Computed values

* Cs2InPb4 (I422, no. 97): DFT-r2SCAN net spin moment 0.0 μ_B/atom
* TiMoC (R3m, no. 160): DFT-r2SCAN ρλ figure of merit for basal-plane transport 15.83 10⁻¹⁶ Ω m², ρλ along the c-axis 12.88 10⁻¹⁶ Ω m²
* Cd2Ta2O6Se (Fd-3m, no. 227): DFT-HSE06 calculated electronic band gap 4.7 eV
* OsO2 (Pa-3): DFT-r2SCAN crystal density 12.71 g cm⁻³, energy relative to competing phases 75 meV per atom, energy of cohesion 5.57 eV atom⁻¹, Fermi-level density of states 0.43 per eV per atom [observed: OsO2 (P42/mnm): density 11.37 g/cm³ (single crystal), cohesive energy 5.47 eV per atom (heats of formation)]
* LaAuSb (P63/mmc, no. 194): DFT-r2SCAN bulk elastic modulus 70 GPa
* BaTc3As3 (P63/m): the learned potential PET-MAD, at its own relaxed structure and not DFT's volume after relaxation with a machine learning potential 21.97 Å³ per atom, MLIP formation energy (MLIP-relaxed structures) -0.640 eV atom⁻¹, machine-learned force field energy above the hull of competing phases at MLFF-optimised geometries -93 meV per atom
* CoSbTe(100) surface (P21/c, no. 14), no spin: r2SCAN+rVV10 surface energy σ 0.8 J/m2
* GaAl3O6 (R-3, no. 148): DFT-r2SCAN frequency of the lowest Γ-point optical mode (negative values denote imaginary frequencies) 178.6 cm⁻¹, relative permittivity εr (electronic contribution, averaged over directions) 3.155, directionally averaged long-wavelength refractive index 1.776, signed birefringence (nε − nω) -0.073
* defect chalcopyrite CdGa2Te4 (I-4, no. 82): DFT-PBEsol volume per atom 31 Å³ per atom [observed: volume 31.32 Å³/atom (diffraction)]
* BaRh3PbBi2 (R-3m, no. 166): DFT-r2SCAN crystal density 10.23 g cm⁻³, energy relative to competing phases 185 meV per atom, energy of cohesion 3.90 eV atom⁻¹, Fermi-level density of states 0.82 per eV per atom
* AlBNP (P3m1, no. 156): mBJ calculated electronic band gap 2.3 eV
* Zr2N2IBr (Ama2, no. 40): r2SCAN+rVV10 crystal density 4.83 g cm⁻³, energy of cohesion 5.86 eV atom⁻¹
* zinc-blende BeTe, +2.25% biaxial strain in the (001) plane: DFT-PBEsol frequency of the lowest Γ-point optical mode (negative values denote imaginary frequencies) 453.6 cm⁻¹, relative permittivity εr (electronic contribution, averaged over directions) 7.510, average lattice thermal conductivity at 300 K 74.61 W m⁻¹ K⁻¹, lattice thermal conductivity perpendicular to the c axis at 300 K 75.51 W m⁻¹ K⁻¹, lattice thermal conductivity κL along c at 300 K 72.82 W m⁻¹ K⁻¹, κl,avg (300 K, no isotope scattering) 148.6 W m⁻¹ K⁻¹ [observed: unstrained BeTe (zinc blende, F-43m): electronic permittivity 7 (298 K, infrared reflection)]
* Cr3CP (Cmcm, no. 63): DFT-r2SCAN net spin moment 0.0 μ_B/atom
* Ge2SSe, sheet: DFT-PBEsol E_vac − E_CBM 3.4 eV
* NaCuS4 (P2/m, no. 10): DFT-r2SCAN net spin moment 0.0 μ_B/atom
* Ti2AlN (P63/mmc, no. 194), -2% biaxial strain in the (0001) plane: DFT-PBEsol near-Fermi-level density of states (DOS, window half-width ≈ 0.2 eV) 0.447 states/eV per atom, E(ε) − E(0) 11.89 meV per atom, mean in-plane normal stress in the tension-positive convention -7.611 GPa
* CuMnSI (I212121): DFT-HSE06 ΔEf -0.7 eV atom⁻¹
* TiBeSi (P4/nmm): DFT-r2SCAN volume per atom 13 Å³ per atom
* Ba2CdSe3 (Pnma, no. 62): r2SCAN+rVV10 ΔEf -1.9 eV atom⁻¹
* Ho6Ir2Cd (P-6): DFT-r2SCAN (remark: 4f moments left out; the magnetic order is undecided) maximum local magnetic moment 0.03 μ_B, μ0M 0.03 T, absolute value of the spin polarization at EF 17 %, energetic preference for ferromagnetism over the lowest-lying alternative ordering 2 meV per magnetic atom
* Ti2CN (P4/mmm, no. 123): DFT-PBEsol volume per atom 10 Å³ per atom
* HfSSe (P3m1, no. 156), freestanding sheet, 5 layers: PBE+D3(BJ) cleavage energy 0.4 J/m2
* orthorhombic Ti3Sn: DFT-r2SCAN crystal density 6.03 g cm⁻³, energy relative to competing phases 14 meV per atom, Fermi-level density of states 0.68 per eV per atom [observed: Ti3Sn (P63/mmc): density 6 g/cm³]
* LaGdAl2O6 (R32, no. 155): DFT-r2SCAN volume per atom 11 Å³ per atom
* Ta3Sn (Pm-3n): DFT (LDA) near-Fermi-level density of states (DOS, window half-width ≈ 0.2 eV) 1.182 states/eV per atom
* VNbCS (R3m, no. 160): DFT-PBEsol near-Fermi-level density of states (DOS, window half-width ≈ 0.2 eV) 0.532 states/eV per atom, Fermi velocity averaged over the Fermi surface 3.529 10⁵ m/s, Voigt–Reuss–Hill shear modulus 107.0 GPa, Hill-averaged Young's modulus 273.3 GPa, C11 356.2 GPa, C12 99.47 GPa
* AuAg2Ga (P-6m2, no. 187): PET-OMat-S (machine-learned potential) (remark: without LO-TO splitting) maximum zone-center phonon frequency (no LO-TO splitting) 175 cm⁻¹
* CaPdHg2In2 (Pmma, no. 51): DFT-r2SCAN volume per atom 23 Å³ per atom
* LiBSnO4 (I-4): PET-OMat-S (machine-learned potential) (remark: without LO-TO splitting) maximum zone-center phonon frequency (no LO-TO splitting) 887 cm⁻¹
* cubic perovskite CsMgH3, carriers: holes: PBEsol, with the gap widened to HSE06's ion-clamped dielectric constant (Eg increased to the HSE06 value) 3.9, static dielectric constant ε0 with a scissor correction to the HSE06 gap 11.8
* Ca2PdAu (Fm-3m, no. 225): DFT-PBE crystal density 6.85 g cm⁻³, energy relative to competing phases 1 meV per atom, energy of cohesion 3.38 eV atom⁻¹, Fermi-level density of states 0.48 per eV per atom